First-principles data

TlMnVBr₆ [C2] was studied in r2SCAN+U+rVV10, where its volume equals 31 Å³/atom. Within r2SCAN+rVV10, C₁₈H₁₀F₈ [P1̄] is found to have a volume of 10 Å³/atom. When it is measured, the volume is 10.60 Å³/atom (100 K, diffraction). Within GGA-PBEsol, Zr₃Ga₃Al₂ [Pmmm] is found to have a volume of 18 Å³/atom. NiAs-type barium monoxide was studied in rigid-ion Morse (force field), where its volume equals 21 Å³/atom. Ga₂Al₂N₃As [Cm] was studied in r²SCAN, where its volume equals 14 Å³/atom. CuGe₄Se₃Te₂ [I4mm] (at 1 GPa) was studied in PET-OMat-S (machine-learned potential), where its volume equals 23 Å³/atom. Within r²SCAN, BaPdCd₂ [Cmcm] is found to have a volume of 27 Å³/atom. Mg₂₄HgZn₇O₃₂ [P4/mmm] was studied in HSEsol, where its volume equals 9 Å³/atom. ordered Sn₀.₅Ge₁.₅SiN₄ [R3m] was studied in PET-OMat-S (machine-learned potential), where its volume equals 10 Å³/atom. Within r2SCAN+U, RhVOF₄ [P2₁/c] is found to have a volume of 12 Å³/atom. Within r2SCAN+U+rVV10, trilithium arsenide [P6₃/mmc] is found to have a volume of 16 Å³/atom. Measurements on it find a volume of 16.27 Å³/atom (diffraction). TlBO₃ [R3̄c] was studied in GGA-PBEsol, where its volume equals 12 Å³/atom.